First-principles data

With HSE06 hybrid DFT, we obtain for Sn2Ge2SeSTe2 (Pm, no. 6) a mean atomic volume of 27 Å^3/atom.

With r2SCAN meta-GGA, we obtain for Sc2GeTe4 (C2/m, no. 12) a mean atomic volume of 30 Å^3/atom.

Calculations on Hg3MgSe4 (P-43m, no. 215) with PET-OMAD-S (machine-learned potential) yield a mean atomic volume of 28 Å^3/atom.

Calculations on klockmannite CuSe (P63/mmc) with revTPSS yield a mean atomic volume of 20 Å^3/atom. In the lab, it shows a volume of 19.31 Å³/atom (diffraction).

Calculations on Cu4AgCoTa2 (Pmm2, no. 25) (1 + 1 superlattice) with r2SCAN meta-GGA yield a mean atomic volume of 14 Å^3/atom.

Calculations on Cu6SrP2 (P4/mmm, no. 123) with r2SCAN meta-GGA yield a mean atomic volume of 15 Å^3/atom.

With PET-OMAD-S (machine-learned potential), we obtain for GaBN2 (R3m, no. 160) a mean atomic volume of 9 Å^3/atom.

With r2SCAN meta-GGA, we obtain for Mg3Ni2Ge3 (Cmcm) a mean atomic volume of 16 Å^3/atom.

Calculations on SnGe2SiSe8 (P-4, no. 81) with DFT-LDA yield a mean atomic volume of 26 Å^3/atom.

With r2SCAN meta-GGA, we obtain for Cu9SbAs2S12 (I-42m, no. 121) a mean atomic volume of 19 Å^3/atom.

With r2SCAN+rVV10, we obtain for Sn2CaO3 (Pnma, no. 62) a mean atomic volume of 18 Å^3/atom.

With r2SCAN meta-GGA, we obtain for Sr3SbBr3 (Pm-3m, no. 221) a mean atomic volume of 38 Å^3/atom.

With HSE06+D3, we obtain for C8H8ClNO6 (P-1) (at 6 GPa) a mean atomic volume of 8 Å^3/atom. When C8H8ClNO6 (P-1) at ambient pressure is measured, the volume is 10.37 Å³/atom (223 K, diffraction).

Calculations on Ga2Ir2MgCa (P-3m1, no. 164) with r2SCAN meta-GGA yield a mean atomic volume of 18 Å^3/atom.

Calculations on CaMgPd (Pnma) with r2SCAN meta-GGA yield a mean atomic volume of 22 Å^3/atom.

With revPBE, we obtain for LiBaF3 (Pm-3m) a mean atomic volume of 14 Å^3/atom.

Calculations on Ni5La2C3 (P4/mbm, no. 127) with r2SCAN meta-GGA yield a mean atomic volume of 14 Å^3/atom. As measured, it has a volume of 13.98 Å³/atom (diffraction).

Calculations on BeRe2 (I4/mcm, no. 140) with revTPSS yield a mean atomic volume of 12 Å^3/atom.

Calculations on Ac2Pb2O7 (Imma, no. 74) with r2SCAN+rVV10 yield a mean atomic volume of 16 Å^3/atom.

With r2SCANh, we obtain for OsCrO4 (P21/c, no. 14) a mean atomic volume of 10 Å^3/atom.

With SevenNet-l3i5 (machine-learned potential), we obtain for strontium hafnium oxide (SrHfO3) (R-3, no. 148) a mean atomic volume of 15 Å^3/atom.

With DFT (PBEsol), we obtain for Li (I4/mmm) a mean atomic volume of 20 Å^3/atom. Experiment gives Li (Im-3m) a volume of 21.61 Å³/atom (293 K, diffraction).

With r2SCAN meta-GGA, we obtain for Li2CeSmSe4 (P2/m) a mean atomic volume of 25 Å^3/atom.

With HSE06 hybrid DFT, we obtain for AgLuSSe (R-3m, no. 166) a mean atomic volume of 23 Å^3/atom.